crystal, symmetry, case, functional, remark, result, observed
Y3Rh9Sn3Si2, P-62m, -, HSE06 with spin–orbit coupling, -, intrinsic electrical conductivity in the a direction divided by the relaxation time at 300 K 37 ×10¹⁸ per Ω m s; intrinsic electrical conductivity in the a direction divided by the relaxation time at 600 K 39 ×10¹⁸ per Ω m s; intrinsic electrical conductivity in the a direction divided by the relaxation time at 900 K 42 ×10¹⁸ per Ω m s; intrinsic electrical conductivity in the c direction divided by the relaxation time at 300 K 330 ×10¹⁸ per Ω m s; intrinsic electrical conductivity in the c direction divided by the relaxation time at 600 K 340 ×10¹⁸ per Ω m s; intrinsic electrical conductivity in the c direction divided by the relaxation time at 900 K 350 ×10¹⁸ per Ω m s, -
Cu2Ti3O7, P-1, -, r²SCAN+U, -, shear modulus μ 38 GPa; elastic modulus (E) 103 GPa, -
Ca2NiTeO6, P2_1/c, -, r²SCAN+U, -, rms atomic displacement of calcium per Cartesian direction at 298 K 0.080 Å; rms atomic displacement of nickel per Cartesian direction at 298 K 0.067 Å; rms atomic displacement of tellurium per Cartesian direction at 298 K 0.053 Å; rms atomic displacement of oxygen per Cartesian direction at 298 K 0.081 Å, -
Ti4GeC2Sb, P-6m2, -, r2SCAN, -, spectral reflectance R(λ) at 450 nm 41 %; spectral reflectance R(λ) at 550 nm 49 %; spectral reflectance R(λ) at 633 nm 48 %; spectral reflectance R(λ) at 650 nm 50 %, -
MgRh2Ga, P4/mmm, -, r2SCAN, -, spectral extent of optical hyperbolicity 0.00 eV; average interband contribution to Im(ε) in the 800–2500 nm range 18, -
AgGaSn3, C2/m, -, r2SCAN, -, DOS at the Fermi level 0.35 per eV per atom, -
kesterite Cu2HgSnSe4, -, -, r2SCAN, -, atomic volume 24.7 Å³/atom, Cu2HgSnSe4 (I-42m): volume 24.25 Å³/atom (diffraction)
BeCdSi2P4, I-4, -, r2SCAN, signs depend on the cell's orientation, electronic term of the EO tensor element r63 2.34 pm/V; electronic term of the EO tensor element r41 2.29 pm/V; electronic term of the EO tensor element r51 0.14 pm/V; electronic term of the EO tensor element r13 0.14 pm/V, -
Y3NiRh, P21/m, -, r2SCAN, -, Drude plasma frequency 2.45 eV; rms electron group velocity at EF 2.77 ×10⁵ m/s; ρλ 24.0 ×10⁻¹⁶ Ω m²; min. plasma freq. 2.14 eV; maximum plasma frequency 2.85 eV; ρ0λ along the best axis 18.4 ×10⁻¹⁶ Ω m², -
ScFe4Zn, F-43m, -, r2SCAN, -, ⟨V_Bader⟩(Sc) 10.6 Å3; ⟨V_Bader⟩(Fe) 14.3 Å3; ⟨V_Bader⟩(Zn) 15.4 Å3, -
SrMg3SnN4, Cm, -, r²SCAN with spin–orbit coupling, -, r²SCAN bandgap including SOC 1.40 eV, -
L12 Fe3Al, Pm-3m, -, PBEsol, -, net spin moment 1.69 μ_B/atom, Fe3Al (Fm-3m): saturation moment per atom 1.3 μB
Mg0.889Zn0.111Se, F-43m, random alloy, HSE06, -, theoretical E_gap 3.49 eV, -
Ni2In3 (0001)/MoO3 (100) interface, -, -, r²SCAN+rVV10, this method failed a lab check: work of separation, W_sep 1.04 J/m2, -
MgCdSe2, P3m1, -, r²SCAN+rVV10, -, bulk/shear modulus ratio 3.45; longitudinal speed of sound 4.01 km/s; S-wave velocity VS 1.83 km/s; Debye sound velocity vD 2.07 km/s; Debye temperature TD 204 K; κ_min 0.47 W/m·K, -
V3OF11, P2_1, -, r²SCAN+U+rVV10, -, theoretical density 3.45 g/cm³, -
BiVO3, P2_1/c, -, r²SCAN+U, -, atomic volume 12.0 Å³/atom, -
TaRhIrZn, I-4m2, -, r2SCAN, -, shear modulus μ 103 GPa; elastic modulus (E) 272 GPa; Poisson's ratio ν 0.32; theoretical density 15.3 g/cm³; bulk modulus B 255 GPa; AU 0.80, -
Cd2SeS, I-42d, "(110) surface, ending in Cd2SeS over Cd2SeS, from the bulk band edges", r²SCAN+rVV10, -, CBM depth below vacuum 4.90 eV, -
Ni5Ga2Ge, I4/mmm, -, r2SCAN, -, interband part of Im ε(ω) at a photon energy of 3 eV 8.0; interband part of Im ε(ω) at a photon energy of 5 eV 12, -
half-Heusler TaCoSn, -, -, r2SCAN, signs depend on the cell's orientation, piezoelectric charge constant (d14) -14.5 pC/N, -
Hf3Pd4As4, Pm, electrons, r²SCAN with spin–orbit coupling, "The undoped crystal's own electrons and holes change the coefficient by 10 μV/K or more up to 10²⁰ per cm³ at 300 K, up to 10²¹ at 600 K and up to 10²¹ at 900 K, and the second set's often at heavier doping and lower temperature too. Those values, of which some even have their sign reversed, hang on the overlap, and on giving electrons and holes the same relaxation time. r2SCAN can close a real gap. HSE06 gives these bands no gap", peak τ-scaled power factor σS²/τ at 300 K 1.4 ×10¹⁰ W/(m K² s); peak τ-scaled power factor σS²/τ at 600 K 4.1 ×10¹⁰ W/(m K² s); peak τ-scaled power factor σS²/τ at 900 K 5.3 ×10¹⁰ W/(m K² s), -
CdZnGe2As4, I-4, -, LDA, -, lowest optical-branch frequency at the BZ center (negative for an imaginary mode) 53.83 1/cm, -
Hf2TaNbGe2, Immm, -, r2SCAN, -, real part of the dielectric constant at a wavelength of 633 nm 3.2; imaginary permittivity ε″ at 633 nm 21, -
CaGa, Cmcm, -, r2SCAN, -, mean Ca on-site force constant 58 N/m; mean Ga on-site force constant 66 N/m, -
CaEuAl3O7, P2_1, -, r2SCAN, -, μ_0M_s 0.46 T, -
K2NaBP2, C2/m, -, r²SCAN+rVV10, -, bulk/shear modulus ratio 2.32; longitudinal speed of sound 4.48 km/s; S-wave velocity VS 2.34 km/s; Debye sound velocity vD 2.62 km/s; Debye temperature TD 262 K; κ_min 0.57 W/m·K, -
glassy Zr0.6Si0.27Sr0.13O1.87, -, -, r²SCAN+rVV10, a learned potential made the glass; this method failed its lab check; its conductivities tend to be low, 600 K thermal conductivity by the Allen-Feldman (AF) method 0.952 W/m·K, -
Ba3NiOs2O9, P-3m1, -, r²SCAN+U, -, m* of holes parallel to the (001) plane 2.2 m₀; hole eff. mass (c direction) 44 m₀, -
Na2Dy2B2TeO10, P2_1/c, -, r2SCAN, -, EFG tensor eigenvalue Vzz for Na -1.02 ×10²¹ V/m²; EFG asymmetry parameter η at the Na site 0.36; modulus of the sodium nuclear quadrupole coupling e²Qq/h 2.56 MHz; highest pure quadrupole resonance frequency of sodium 1.31 MHz; EFG tensor eigenvalue Vzz for B 2.68 ×10²¹ V/m²; EFG asymmetry parameter η at the B site 0.43, -
CaZnSe2, I-42d, -, PBEsol0, -, theoretical E_gap 3.22 eV, -
Ni2O3, R-3c, -, r²SCAN+U+rVV10, -, formation energy -0.94 eV/atom, Ni2O3 (phase not stated): formation enthalpy -489.5 kJ/mol